With HSE06 hybrid DFT, we obtain for the (110) facet of Zn4RhSc (space group F-43m, cubic) (a half layer of Zn termination above ScRhZn2, from the bulk band edges) a surface electron affinity of 3.26 eV. With HSE06 hybrid DFT, we obtain for MnS (space group R-3m, rhombohedral) a calculated least direct gap of 3.18 eV. Calculations on FeSiB (space group C2/m, monoclinic) with r2SCAN+DMFT at 600 K with a fixed double counting yield a magnetic ions' share of the states at the poorer edge of the gap by DMFT, taken as 0 if there is no gap or a wide band sets it of 0.00 % and a mean lasting moment of the Fe atoms by DMFT of 0.45 μB. Calculations on C8H8ClN3O5Ru (space group P-1, triclinic) with r2SCAN+rVV10 yield a mean Bader basin volume (Ru) of 13.0 Å³, a mean Bader basin volume (C) of 9.1 Å³, a mean Bader basin volume (O) of 17.2 Å³, a mean Bader basin volume (N) of 12.0 Å³, a mean Bader basin volume (H) of 5.1 Å³ and a mean Bader basin volume (Cl) of 29.6 Å³. With r2SCAN with HSE06 band edges, we obtain for H in an interstitial position (H_i) in AlGaO3 (space group Pna2_1, orthorhombic) a transition level above valence band (+1/-1) of 4.73 eV and a transition level below conduction band (+1/-1) of 0.56 eV. With r2SCAN meta-GGA, we obtain for MnAl3 (space group P42/mnm) a shear modulus of 69.9 GPa, a Young's modulus of 168 GPa, a Poisson ratio of 0.20, a density of 3.47 g/cm³, a hydrostatic bulk modulus of 91.9 GPa and a universal anisotropy index of 1.4. Measurements on MnAl3 (phase not stated) find a density of 3.896 g/cm³ (X-ray). Calculations on a substitutional Nb impurity at the W site (Nb_W) in ordered W0.5Mo0.5S2 (space group Amm2, orthorhombic) with r2SCAN+rVV10 with HSE06 band edges yield a transition level above valence band (0/-1) of 0.10 eV and a transition level below conduction band (0/-1) of 1.43 eV. Calculations on SnZnCu6 (space group P-6m2, hexagonal) with r2SCAN meta-GGA yield a nearest neighbours (Cu–Cu) of 2.51 Å, a nearest neighbours (Cu–Zn) of 2.63 Å and a nearest neighbours (Cu–Sn) of 2.65 Å. Calculations on a substitutional Mn impurity at the Sc site (Mn_Sc) in Ga2Cu3Sc (space group P6_3/mmc, hexagonal) (1 in 6) with DFT (PBEsol) yield a substitution energy of 2.13 eV. With HSE06 + spin-orbit coupling, we obtain for p-type transport in ZnMg2SeS2 (space group Cmc2_1, orthorhombic) a Seebeck coefficient at 300 K (doping 1e+18 per cm³) of 574 μV/K, a Seebeck coefficient at 300 K (doping 1e+19 per cm³) of 378 μV/K, a Seebeck coefficient at 300 K (doping 1e+20 per cm³) of 199 μV/K and a Seebeck coefficient at 300 K (doping 1e+21 per cm³) of 71 μV/K. Calculations on holes in BaIn2Se2S2 (space group Cccm) with r2SCAN + spin-orbit coupling yield a highest power factor over relaxation time (with a coefficient of at least 100 microvolt per K, 300 K) of 5.6 ×10¹⁰ W/(m K² s). Calculations on Ag2BeSnSe4 (space group I-4) with r2SCAN + spin-orbit coupling (remark: The undoped crystal's own electrons and holes change the coefficient by 10 μV/K or more up to 10¹⁸ per cm³ at 900 K, and the second set's often at heavier doping and lower temperature too. Those values hang on the gap, and on giving electrons and holes the same relaxation time. r2SCAN usually makes a gap too narrow. HSE06 gives these bands a gap of 1.39 eV) yield a undoped conductivity over relaxation time (a, 600 K) of 0.0012 ×10¹⁸ per Ω m s, a undoped conductivity over relaxation time (a, 900 K) of 0.038 ×10¹⁸ per Ω m s, a undoped conductivity over relaxation time (c, 600 K) of 0.0012 ×10¹⁸ per Ω m s and a undoped conductivity over relaxation time (c, 900 K) of 0.038 ×10¹⁸ per Ω m s. With r2SCAN meta-GGA, we obtain for YbPrS3 (space group Cmcm, orthorhombic) (at 300 K) (remark: metallic, and in good metals electrons carry most of the heat; the lattice part leaves out scattering by electrons, so may be too high) a lattice thermal conductivity (a) of 4.4 W/(m K), a lattice thermal conductivity (b) of 2.1 W/(m K) and a lattice thermal conductivity (c) of 2.1 W/(m K). With r2SCAN shifted to the HSE06 gap, we obtain for KEu(SO4)2 (space group P-1) a refractive index at long wavelengths of 1.69, an electronic permittivity of 2.86, a refractive index at 589 nm of 1.77, a birefringence at long wavelengths of 0.082, a birefringence at 589 nm of 0.123 and a Abbe number of 6.3. With HSE06 hybrid DFT, we obtain for TiAg2BeS4 (space group I-42m, tetragonal) (-1% uniaxial strain along [100]) a volume of 20.3 Å³/atom. Calculations on Nb3VAs4Te4 (space group C2) (at 6 GPa) with HSE06 hybrid DFT yield a calculated band gap of 0.00 eV. Calculations on Fe2MnSi (space group Fm-3m, cubic) with r2SCAN meta-GGA yield a volume of 10.7 Å³/atom. Experimentally, it has a volume of 10.92 Å³/atom (diffraction). Calculations on Ba4Mn3O10 (space group Cmce) with r2SCAN+U yield a volume of 14.1 Å³/atom. With r2SCAN meta-GGA, we obtain for PaMn3Se6 (space group R3, rhombohedral) a mean Bader basin volume (Mn) of 12.3 Å³, a mean Bader basin volume (Pa) of 20.1 Å³ and a mean Bader basin volume (Se) of 30.5 Å³. Calculations on Cs2RbRhCl6 (space group Fm-3m) with r2SCAN+rVV10 yield an energy above hull of 12 meV/atom, a cohesive energy of 3.42 eV/atom and a density of 3.60 g/cm³. With a dielectric-dependent hybrid + spin-orbit coupling, we obtain for β-Al0.25In0.25Ga1.5O3/β-Al0.5Ga1.5O3 on β-Al0.5Ga1.5O3(001) (remark: this method failed a lab check: barrier for holes) a hole barrier from the first layer into the second of 0.0386 eV. Calculations on RhInBi2O6 (space group P2_1/c, monoclinic) with r2SCAN meta-GGA yield a hole mass (at 10° from [10−1]) of 2.3 m_e, a hole mass (along b) of 3.8 m_e and a hole mass (at 25° from [101]) of 4.0 m_e. Calculations on the (100) surface of MgHf2O5 (space group Cmcm) (ending in MgHf2O5 over MgHf2O5) with r2SCAN meta-GGA yield an outer atoms move out from slab middle (Hf) of -0.07 Å and an outer atoms move out from slab middle (Mg) of -0.17 Å. Calculations on Na2S·5H2O (space group Cmcm, orthorhombic) with HSE06 hybrid DFT yield an electronic permittivity of 2.53, a refractive index of 1.59, a birefringence of 0.105, a reflectance below the gap of 0.052 and an electronic polarisability of 13.6 Å³ per formula unit.